BaCe2ZnP4 in Cmcm by r2SCAN+rVV10 => electron m* (∥ a) 1.6 m_0, m_e* along c 6.0 m_0, m_e* along b 6.2 m_0
Ca6PtZn5 in Cmmm by r2SCAN => ε_2 at 0.5 eV excluding the intraband (Drude) term 52, ε_2 at 0.75 eV excluding the intraband (Drude) term 21, ε_2 at 1 eV excluding the intraband (Drude) term 11, ε_2 at 1.25 eV excluding the intraband (Drude) term 7.1, ε_2 at 1.5 eV excluding the intraband (Drude) term 5.4, ε_2 at 2 eV excluding the intraband (Drude) term 4.2
Tl2Nb6VCl18 in R-3 by r2SCAN+U => phonon contribution to the Helmholtz free energy (T = 50 K) 34 meV per atom, phonon contribution to the Helmholtz free energy (T = 100 K) 30 meV per atom, phonon contribution to the Helmholtz free energy (T = 200 K) 11 meV per atom, phonon contribution to the Helmholtz free energy (T = 298 K) -18 meV per atom, phonon contribution to the Helmholtz free energy (T = 600 K) -149 meV per atom, phonon contribution to the Helmholtz free energy (T = 1000 K) -383 meV per atom
CoAs2 in Pnnm by HSE06+SOC => undoped electrical conductivity over relaxation time along the a axis at 300 K 150 ×10¹⁸ per Ω m s, undoped electrical conductivity over relaxation time along the a axis at 600 K 150 ×10¹⁸ per Ω m s, undoped electrical conductivity over relaxation time along the a axis at 900 K 160 ×10¹⁸ per Ω m s, relaxation-time-normalized electrical conductivity of the undoped crystal parallel to the b axis at 300 K 120 ×10¹⁸ per Ω m s, relaxation-time-normalized electrical conductivity of the undoped crystal parallel to the b axis at 600 K 120 ×10¹⁸ per Ω m s, relaxation-time-normalized electrical conductivity of the undoped crystal parallel to the b axis at 900 K 120 ×10¹⁸ per Ω m s
La8CuGe5 in I-4 by r2SCAN => bulk resistivity times mean free path along the axis where the product is largest 130 ×10⁻¹⁶ Ω m²
BiInO3 in R-3 by r2SCAN => √⟨u_c²⟩ of Bi at 298 K 0.085 Å, u_rms,⊥c(Bi, 298 K) 0.092 Å, √⟨u_c²⟩ of In at 298 K 0.083 Å, u_rms,⊥c(In, 298 K) 0.071 Å, √⟨u_c²⟩ of O at 298 K 0.101 Å, u_rms,⊥c(O, 298 K) 0.091 Å
TaV5C4 in C2/m by r2SCAN => electronic DOS at the Fermi energy 0.51 per eV per atom
Bi25O38 in P1 by r2SCAN => ΔH_f -1.25 eV atom⁻¹
ordered ZnTe0.5Se0.5 in Cm, conduction electrons by r2SCAN+SOC => maximum S²σ/τ at 600 K for abs(S) ≥ 100 μV/K 3.7 ×10¹⁰ W/(m K² s), maximum S²σ/τ at 900 K for abs(S) ≥ 100 μV/K 7.8 ×10¹⁰ W/(m K² s)
Mn2Pd8Te in C2/m by r2SCAN (remark: metallic, and in good metals electrons carry most of the heat) => B/G 3.59, longitudinal sound velocity 4.40 km/s, transverse acoustic velocity 1.98 km/s, average sound velocity 2.23 km/s, T_Debye 267 K, glass limit of κ_lat 0.75 W/m-K
Sr2VN3 in C2/c, point defect Mo_V by DD-RSH-CAM (remark: further charges may be stable) => (+1/0) level relative to the valence band maximum 2.32 eV, donor ionization energy (+1/0) 0.73 eV
TlIn2GaCl4 in P2/m by r2SCAN+rVV10 shifted to the HSE06 gap => index of refraction at 589 nm for light polarized perpendicular to the ab-plane 2.51, real part of the refractive index for E ∥ a at 589 nm 2.54, real part of the refractive index for E ∥ b at 589 nm 2.55
BaFeAl4 in Pmma by r2SCAN => Ba 5p PDOS per atom integrated over occupied states 5.9, DOS-weighted average of E − E_F over occupied Ba 5p states -13.66 eV, Fe 3d PDOS per atom integrated over occupied states 7.0, DOS-weighted average of E − E_F over occupied Fe 3d states -2.19 eV, Al 3p PDOS per atom integrated over occupied states 2.3, DOS-weighted average of E − E_F over occupied Al 3p states -3.09 eV
Hf3Zr3IrSb2 in P-62m by r2SCAN (remark: metallic, and in good metals electrons carry most of the heat) => B/G 1.82, longitudinal sound velocity 4.61 km/s, transverse acoustic velocity 2.60 km/s, average sound velocity 2.89 km/s, T_Debye 310 K, glass limit of κ_lat 0.71 W/m-K
CuNi2TeO6 in P1 by r2SCAN+U => Te 5p PDOS per atom integrated over occupied states 1.3, occupied Te 5p band centre relative to the VBM -6.16 eV, O 2p PDOS per atom integrated over occupied states 5.1, occupied O 2p band centre relative to the VBM -3.38 eV
WN2 in P6422 by r2SCAN (remark: signs depend on the cell's orientation) => electro-optic coefficient r41 -0.60 pm/V
K2EuF6 in Immm by r2SCAN (remark: without LO-TO splitting) => highest Γ-point phonon frequency 402 cm^-1
ordered Cs2.5K0.5As in P-6m2 by HSE06 => theoretical E_g 0.29 eV
CrGeNbO6 in P42nm by HSE06 => magnitude of the largest Cr magnetic moment within atomic spheres 2.44 Bohr magnetons
CaPdBN in P4/nmm by HSE06+SOC => Seebeck coefficient S (undoped, DOS scattering, 300 K) -81 μV K⁻¹, Seebeck coefficient S (undoped, DOS scattering, 600 K) -56 μV K⁻¹, Seebeck coefficient S (undoped, DOS scattering, 900 K) -30 μV K⁻¹
ordered Hf3Ge0.5Si0.5 in Pm-3 by PET-OMAD-S (machine-learned potential) => K_0 114 GPa
SbCl5 in P63/mmc, at 1.5 GPa by r2SCAN+D3(BJ) => effective mass of electrons 0.35 m_0
SmBi2O4Cl in P4/mmm, T/K = 600 by r2SCAN => phonon thermal conductivity in the a direction inside one 100 nm grain 3.6 W/m-K, lattice contribution to the thermal conductivity along b within one grain of size 100 nm 3.6 W/m-K, single-grain lattice thermal conductivity κ_l (c axis, 100 nm grain) 0.59 W/m-K
Ca2Al in I4/mmm by r2SCAN => L* (CIELAB colour) 84, CIE 1976 a* coordinate 1, color parameter b* 22, chroma in the CIE L*a*b* colour space 22
NbCoGe in Pnma by r2SCAN => crystallographic density D_x 8.89 g cm⁻³, decomposition energy (negative if stable) 93 meV per atom, atomization energy per atom 5.43 eV atom⁻¹, electronic DOS g(E_F) 0.32 per eV per atom
HfCrMn in Pm by r2SCAN => ω_p 2.33 eV, root-mean-square Fermi velocity 2.29 ×10⁵ m/s, interconnect figure of merit ρλ 21.7 ×10⁻¹⁶ Ω m², smallest intraband plasma frequency 1.76 eV, largest principal plasma frequency 3.08 eV, product of resistivity and electron mean free path along the most favourable axis 12.7 ×10⁻¹⁶ Ω m²
Rb2SeI4 in I4/mmm by optB88-vdW => theoretical minimum direct band gap 1.378 eV
YCo(CN)6 in P63/mmc, (10-10) surface, terminated by 2 N, with Y beneath, from the bulk band edges by HSE06 => surface ionization potential 8.90 eV
ZrN(100)–1L BiOBr interface by r2SCAN+rVV10 with HSE06 band edges (remark: this method failed a lab check: a barrier's change between two contacts, against spectra) => barrier height Φ_Bp 3.961 eV
RhPdPt14 in Amm2 by r2SCAN => Fermi-level density of states g(E_F) in the presence of SOC 1.58 per eV per atom
In2GaAlP3As in Cm by PBEsol => lowest zone-center optical phonon frequency (negative if imaginary) 60.77 cm^-1
Mn2Ga5 in P4/mbm by r2SCAN => μ_0M 0.58 T, spin polarisation at the Fermi level 27 % [measured: saturation moment per atom = 0.3871 μB (magnetisation measurement)]